rhombohedral mercury rhodium fluoride HgRhF₆ (space group R3̄) by HSE06 => maximum absolute site-projected moment within Rh spheres 0.63 μB
monoclinic Mn1 Ni1 O8 P2 (space group P2₁/m) by HSE06 => maximum absolute site-projected moment within Mn spheres 2.71 μB, maximum absolute site-projected moment within Ni spheres 1.70 μB
Cs2(PF6)F2 (space group C2/m) by HSE06 => maximum absolute site-projected moment within F spheres 0.48 μB
Mn3Sn(PO4)4 (space group Pm) by HSE06 => maximum absolute site-projected moment within Mn spheres 4.08 μB
trigonal cesium nickel scandium bromide CsNiScBr₆ (space group P312) by HSE06 => maximum absolute site-projected moment within Ni spheres 1.66 μB
C13H13BrCuN2O2 (space group P-1) by HSE06 => maximum absolute site-projected moment within Cu spheres 0.69 μB
spinel MgTi2S4 (space group Fd-3m) by HSE06 => maximum absolute site-projected moment within Ti spheres 0.82 μB
V2CSe2 (space group R-3m) by HSE06 => maximum absolute site-projected moment within V spheres 0.53 μB
Sr2MnFeO6 (space group Fm-3m) by HSE06 => maximum absolute site-projected moment within Fe spheres 3.54 μB, maximum absolute site-projected moment within Mn spheres 2.87 μB
AgNiBr4 (space group P2/m) by HSE06 => maximum absolute site-projected moment within Ni spheres 1.65 μB, maximum absolute site-projected moment within Br spheres 0.26 μB, maximum absolute site-projected moment within Ag spheres 0.26 μB
Tl3Cu2CrF9 (space group C2/m) by HSE06 => maximum absolute site-projected moment within Cr spheres 2.43 μB, maximum absolute site-projected moment within Cu spheres 0.43 μB
tetragonal lithium actinium cobalt oxide LiAc₂CoO₆ (space group I4/mmm) by HSE06 => maximum absolute site-projected moment within Co spheres 1.79 μB
orthorhombic calcium nickel osmium oxide CaNiOs₂O₈ (space group Cmmm) by HSE06 => maximum absolute site-projected moment within Ni spheres 1.71 μB
Ag3CdCl6 (space group P21/c) by HSE06 => maximum absolute site-projected moment within Ag spheres 0.17 μB
monoclinic lithium chromium vanadium oxide Li₃CrV₄O₈ (space group C2/m) by HSE06 => maximum absolute site-projected moment within Cr spheres 2.44 μB, maximum absolute site-projected moment within V spheres 2.03 μB
HgUBr6 (space group P-1) by HSE06 => maximum absolute site-projected moment within U spheres 1.94 μB
orthorhombic zinc aluminum chromium oxide ZnAlCrO₄ (space group Imma) by HSE06 => maximum absolute site-projected moment within Cr spheres 2.46 μB
monoclinic cesium strontium iron bromide Cs₂SrFeBr₆ (space group C2/m) by HSE06 => maximum absolute site-projected moment within Fe spheres 3.66 μB
triclinic lithium nickel neptunium oxide Li₂NiNpO₆ (space group P1) by HSE06 => maximum absolute site-projected moment within Ni spheres 0.95 μB
orthorhombic Fe1 Ni2 O12 P3 Sr1 (space group Imma) by HSE06 => maximum absolute site-projected moment within Fe spheres 4.08 μB, maximum absolute site-projected moment within Ni spheres 1.73 μB
tetragonal Br2 Ca3 Cu2 O4 (space group I4/mmm) by HSE06 => maximum absolute site-projected moment within Cu spheres 0.66 μB
triclinic O24 P6 Sb3 V1 (space group P1) by HSE06 => maximum absolute site-projected moment within V spheres 1.54 μB
rhombohedral cesium cerium tin sulfide Cs₃Ce₃SnS₈ (space group R3̄m) by HSE06 => maximum absolute site-projected moment within Ce spheres 0.98 μB
monoclinic magnesium manganese oxide Mg₄MnO₅ (space group C2/m) by HSE06 => maximum absolute site-projected moment within Mn spheres 4.22 μB
monoclinic Mo1 O6 Si2 (space group C2/c) by HSE06 => maximum absolute site-projected moment within Mo spheres 1.06 μB
rhombohedral cesium manganese bromide CsMnBr₃ (space group R3̄m) by HSE06 => maximum absolute site-projected moment within Mn spheres 4.54 μB; vs measured: CsMnBr3 (P63/mmc): ordered moment = 3.3 μB (for Mn, extrapolated to 0 K, by neutron scattering)
monoclinic sodium copper palladium oxide Na₄CuPd₃O₈ (space group C2/m) by HSE06 => maximum absolute site-projected moment within Cu spheres 0.72 μB
monoclinic Ca2 Co1 Fe3 O12 Sr2 (space group Pm) by HSE06 => maximum absolute site-projected moment within Fe spheres 3.57 μB, maximum absolute site-projected moment within Co spheres 2.61 μB, maximum absolute site-projected moment within O spheres 0.16 μB
monoclinic Ce1 O1 Sb1 Se2 (space group P2₁/m) by HSE06 => maximum absolute site-projected moment within Ce spheres 0.93 μB
trigonal potassium cadmium chromium fluoride KCdCrF₆ (space group P3̄1c) by HSE06 => maximum absolute site-projected moment within Cr spheres 2.44 μB
monoclinic lanthanum aluminum titanium oxide La₃Al₂TiO₉ (space group C2/m) by HSE06 => maximum absolute site-projected moment within Ti spheres 0.64 μB
triclinic barium lanthanum cobalt oxide BaLa₄Co₅O₁₅ (space group P1̄) by HSE06 => maximum absolute site-projected moment within Co spheres 3.00 μB, maximum absolute site-projected moment within O spheres 0.14 μB